1. monoclinic Mg3Pd7P4 [C2/m]: DFT (r2SCAN) hull distance 64 meV/atom, cohesive energy of the solid 3.98 eV per atom, density of states at the Fermi level 0.42 per eV per atom, unenhanced Sommerfeld coefficient γ 14.0 mJ/(mol K²), volumetric mass density 7.16 g/cm3
2. tetragonal Sc4TiCd5 [P4/mmm], (110) in-plane biaxial strain of +1%: PBEsol+DMFT Sommerfeld coefficient γ 29.09 mJ/(mol K²)
3. orthorhombic Zr2Co3Si5 [Ibam]: DFT (r2SCAN) hull distance 0.0 meV/atom, cohesive energy of the solid 5.59 eV per atom, density of states at the Fermi level 0.27 per eV per atom, unenhanced Sommerfeld coefficient γ 6.4 mJ/(mol K²), volumetric mass density 6.11 g/cm3
4. tetragonal HfNi2P2 [I4/mmm]: PBEsol+DMFT Sommerfeld coefficient γ 3.480 mJ/(mol K²)
5. tetragonal RuPb2 [I4/mcm]: PBEsol+DMFT Sommerfeld coefficient γ 6.948 mJ/(mol K²)
6. strontianite (strontium carbonate) (SrCO3): DFT (r2SCAN) isochoric molar heat capacity at 50 K 17.0 J/(mol K), isochoric molar heat capacity at 100 K 45.0 J/(mol K), isochoric molar heat capacity at 200 K 68.5 J/(mol K), isochoric molar heat capacity at 298 K 81.0 J/(mol K), isochoric molar heat capacity at 600 K 104.0 J/(mol K), isochoric molar heat capacity at 1000 K 115.5 J/(mol K); vs observed: heat capacity 19.46 cal/(mol K) (strontianite, 298 K)
7. VMoSe3Te [P3m1]: PBEsol+DMFT Sommerfeld coefficient γ 17.514 mJ/(mol K²)
8. tetragonal NbSiP [P4/nmm]: PBEsol+DMFT Sommerfeld coefficient γ 2.058 mJ/(mol K²)
9. TiV2C2 [R-3m]: PBEsol+DMFT Sommerfeld coefficient γ 5.125 mJ/(mol K²)
10. a-ITO (Sn:In = 61:39): r²SCAN+rVV10 (remark: a learned potential made the glass) S_vib(300 K) 2.48 k_B per atom, vibrational zero-point energy 65.9 meV/atom
11. hexagonal HfAuGa [P-6m2]: DFT (r2SCAN) hull distance 12 meV/atom, cohesive energy of the solid 4.78 eV per atom, density of states at the Fermi level 0.29 per eV per atom, unenhanced Sommerfeld coefficient γ 2.01 mJ/(mol K²), volumetric mass density 13.6 g/cm3, spin-orbit-corrected formation energy per atom -0.607 eV per atom
12. cubic tetranickel nitride (Ni4N), (001) in-plane biaxial strain of -1.2%: PBEsol+DMFT Sommerfeld coefficient γ 27.105 mJ/(mol K²)
13. cubic Sc4PdAl12 [Im-3m]: DFT (r2SCAN) hull distance 33 meV/atom, cohesive energy of the solid 4.24 eV per atom, density of states at the Fermi level 0.26 per eV per atom, unenhanced Sommerfeld coefficient γ 10.4 mJ/(mol K²), volumetric mass density 3.45 g/cm3
14. tetragonal NbNi2Rh [P4/mmm]: DFT (r2SCAN) hull distance 10 meV/atom, cohesive energy of the solid 5.67 eV per atom, density of states at the Fermi level 0.21 per eV per atom, unenhanced Sommerfeld coefficient γ 1.96 mJ/(mol K²), volumetric mass density 10.07 g/cm3
15. VCr2CoRh4 [I4/mmm], at 3 GPa: PBEsol+DMFT Sommerfeld coefficient γ 60.992 mJ/(mol K²)
16. tetragonal Sc2PtGe2 [P4/mbm]: DFT (r2SCAN) hull distance 32 meV/atom, cohesive energy of the solid 5.31 eV per atom, density of states at the Fermi level 0.40 per eV per atom, unenhanced Sommerfeld coefficient γ 4.70 mJ/(mol K²), volumetric mass density 8.09 g/cm3, spin-orbit-corrected formation energy per atom -1.008 eV per atom
17. hexagonal Y3RhIn3Ge2 [P-62m]: PBEsol+DMFT (remark: doubtful: the k-mesh, or the interpolation on it, may be too coarse) Sommerfeld coefficient γ 5.967 mJ/(mol K²)
18. monoclinic Th4AsSe2S [P2/m]: r²SCAN+rVV10 hull distance 6 meV/atom, cohesive energy of the solid 6.42 eV per atom, density of states at the Fermi level 0.59 per eV per atom, unenhanced Sommerfeld coefficient γ 11.12 mJ/(mol K²), volumetric mass density 9.69 g/cm3, spin-orbit-corrected formation energy per atom -1.786 eV per atom
19. tetragonal GaAl4As2Bi3 [I-4m2]: DFT (PBEsol) softest optical mode frequency at q = 0 (negative if unstable) 28.76 cm⁻¹, mean coefficient of linear thermal expansion at room temperature 3.374 ×10⁻⁶ K⁻¹, mean Gruneisen parameter ⟨γ⟩ (300 K) 0.382, isobaric heat capacity Cp at room temperature 230.9 J/(mol K), absolute entropy at 298.15 K 369.5 J/(mol K)
20. hexagonal Ti3FeRh2Al3 [P-62m]: DFT (r2SCAN) hull distance 82 meV/atom, cohesive energy of the solid 5.14 eV per atom, density of states at the Fermi level 0.38 per eV per atom, unenhanced Sommerfeld coefficient γ 8.10 mJ/(mol K²), volumetric mass density 6.18 g/cm3
21. monoclinic Fe2O2(TeO3) [P2_1/c]: r²SCAN+U vibrational entropy at 50 K 8.8 J/(mol K), vibrational entropy at 100 K 35.2 J/(mol K), vibrational entropy at 200 K 99.2 J/(mol K), vibrational entropy at 298 K 154.4 J/(mol K), vibrational entropy at 600 K 275.2 J/(mol K), vibrational entropy at 1000 K 372.8 J/(mol K)
22. tetragonal Ba2CrWO6 [I4/mmm]: r²SCAN+U vibrational entropy at 50 K 22 J/(mol K), vibrational entropy at 100 K 73 J/(mol K), vibrational entropy at 200 K 168 J/(mol K), vibrational entropy at 298 K 243 J/(mol K), vibrational entropy at 600 K 398 J/(mol K), vibrational entropy at 1000 K 521 J/(mol K)
23. monoclinic Li2Nb3O3 [Cm]: PET-MAD, harmonic, at constant volume, on a structure that the potential relaxed and DFT didn't harmonic vibrational heat capacity at T = 298 K using a machine-learning force field (MLFF) 159.2 J/(mol K)
24. orthorhombic La3YSn2 [Ibam]: DFT (r2SCAN) hull distance 26 meV/atom, cohesive energy of the solid 4.47 eV per atom, density of states at the Fermi level 0.69 per eV per atom, unenhanced Sommerfeld coefficient γ 9.78 mJ/(mol K²), volumetric mass density 6.13 g/cm3, spin-orbit-corrected formation energy per atom -0.732 eV per atom
25. tetragonal Tm2MgGe2 [P4/mbm]: DFT (r2SCAN) hull distance 0.0 meV/atom, density of states at the Fermi level 0.24 per eV per atom, unenhanced Sommerfeld coefficient γ 2.85 mJ/(mol K²), volumetric mass density 7.90 g/cm3
26. rhombohedral VBSe [R-3m], using the NbBSe cell parameters: PBEsol+DMFT Sommerfeld coefficient γ 3.798 mJ/(mol K²)
27. orthorhombic Sr2Fe2MnCoSi4 [C222]: PBEsol+DMFT Sommerfeld coefficient γ 40.40 mJ/(mol K²)
28. tetragonal SrNiGe3 [I4mm], (100) surface, thickness t = 4.3 Å: PBEsol+DMFT Sommerfeld coefficient γ 7.890 mJ/(mol K²)
29. Eu5Sn2As6 [Pbam]: r²SCAN+rVV10 hull distance 0.0 meV/atom, cohesive energy of the solid 3.98 eV per atom, density of states at the Fermi level 0.22 per eV per atom, unenhanced Sommerfeld coefficient γ 6.6 mJ/(mol K²), volumetric mass density 6.88 g/cm3, spin-orbit-corrected formation energy per atom -1.114 eV per atom
30. orthorhombic PbReO4Cl [Pmn2_1]: DFT (r2SCAN) vibrational entropy at 50 K 42.0 J/(mol K), vibrational entropy at 100 K 92.4 J/(mol K), vibrational entropy at 200 K 166.6 J/(mol K), vibrational entropy at 298 K 218.4 J/(mol K), vibrational entropy at 600 K 324.1 J/(mol K), vibrational entropy at 1000 K 408.8 J/(mol K)
31. orthorhombic TiMoSi [Ima2]: PBEsol+DMFT Sommerfeld coefficient γ 3.996 mJ/(mol K²)
32. calcium oxide (CaO): DFT (r2SCAN) V(300 K) 13.97 A^3/atom, density ρ at room temperature 3.33 g/cm3, bulk modulus K0 in the static approximation 117 GPa, bulk modulus (0 K) 114 GPa, bulk modulus (300 K) 111 GPa, isobaric heat capacity at room temperature 42.8 J/(mol K); vs observed: volume 13.92 Å³/atom (298 K, diffraction), density 3.3 g/cm³ (298 K), bulk modulus 112 GPa (300 K, adiabatic), heat capacity 43.2 J/(mol K) (298 K)